{"formula": "ScInN₂", "sg": "P4/mmm, tetragonal", "case": "1 + 1 superlattice", "xc": "PET-OMat-S (machine-learned potential)", "volume [Å³/atom]": 12.3}
{"formula": "InGaO₃", "sg": "Ibca, orthorhombic", "xc": "DFT-r2SCAN", "volume [Å³/atom]": 11.5, "experimental value": "InGaO3 (P63/mmc): volume 11.42 Å³/atom (diffraction)"}
{"formula": "Cs2Pd3Se4", "sg": "Fmmm", "xc": "DFT-r2SCAN", "volume [Å³/atom]": 29.6}
{"formula": "Zr₆PdSb₂", "sg": "P6̄2m, hexagonal", "xc": "DFT-PBE", "volume [Å³/atom]": 22.1}
{"formula": "Hf₂Zr₂CN₃", "sg": "P3̄m1, trigonal", "xc": "MACE-MPA-0 (machine-learned potential)", "volume [Å³/atom]": 12.3}
{"formula": "Ti2AlC MAX phase", "sg": "P63/mmc", "xc": "DFT-PBE", "volume [Å³/atom]": 14.0}
{"formula": "wurtzite CdSe", "sg": "P63mc", "case": "at 1.5 GPa", "xc": "Stillinger-Weber (force field)", "volume [Å³/atom]": 26.9, "experimental value": "CdSe (P63mc) at ambient pressure: volume 28.05 Å³/atom (diffraction)"}
{"formula": "HfNi2Si2", "sg": "Fmmm", "xc": "PET-OMAD-S (machine-learned potential)", "volume [Å³/atom]": 13.3}
{"formula": "MoOsIr", "sg": "P2/m, monoclinic", "xc": "DFT-r2SCAN", "volume [Å³/atom]": 14.5}
{"formula": "Pb₂SeF₂", "sg": "P3̄m1, trigonal", "xc": "r2SCAN+rVV10", "volume [Å³/atom]": 21.8}
{"formula": "niobium diphosphide (NbP₂)", "sg": "C2/m, monoclinic", "xc": "DFT-PBEsol", "volume [Å³/atom]": 15.6}
{"formula": "Zn₄TeSe₃", "sg": "P4̄3m, cubic", "xc": "TPSS", "volume [Å³/atom]": 24.7}
{"formula": "CaHgOCl2", "sg": "C2/m", "xc": "r2SCAN+rVV10", "volume [Å³/atom]": 22.2}
{"formula": "MgC2", "sg": "I4/mmm", "xc": "DFT-PBEsol", "volume [Å³/atom]": 12.0}
{"formula": "Al₄As₃Sb", "sg": "I4̄2m, tetragonal", "xc": "DFT (LDA)", "volume [Å³/atom]": 23.7}
{"formula": "wurtzite zinc monoxide", "sg": "P6₃mc, hexagonal", "case": "-1% biaxial strain in the (0001) plane", "xc": "PET-OMAD-S (machine-learned potential)", "volume [Å³/atom]": 11.7, "experimental value": "unstrained ZnO (P63mc): volume 11.90 Å³/atom (293 K, diffraction)"}